{"compound": "TlNa2PSe4", "space_group": "I-42m", "system": "at a pressure of 6 GPa", "method": "HSE06", "calculated band gap [eV]": 2.57}
{"compound": "Mo2TiSe6", "space_group": "C2/m", "system": "on the lattice of Zr2TiSe6", "method": "HSE06", "calculated band gap [eV]": 0.00}
{"compound": "Sb2Te3", "space_group": "P-1", "method": "r2SCAN+D3(BJ)", "calculated band gap [eV]": 0.50, "measured": "Sb2Te3 (layered quintuple-layer structure, R-3m): band gap = 0.2 eV (scanning tunneling spectroscopy)"}
{"compound": "CoIr2Pt", "space_group": "P4mm", "method": "r2SCAN", "calculated band gap [eV]": 0.00}
{"compound": "Lu2EuPo4", "space_group": "P2/m", "method": "HSE06", "calculated band gap [eV]": 0.69}
{"compound": "InCs3As2", "space_group": "P21/c", "method": "HSE06", "calculated band gap [eV]": 1.29}
{"compound": "OsEr4Br4", "space_group": "C2/c", "method": "HSE06", "remark": "4f levels left out", "calculated band gap [eV]": 1.33}
{"compound": "Ga2GeTe", "space_group": "I-42d", "method": "HSE06+D3", "calculated band gap [eV]": 1.27}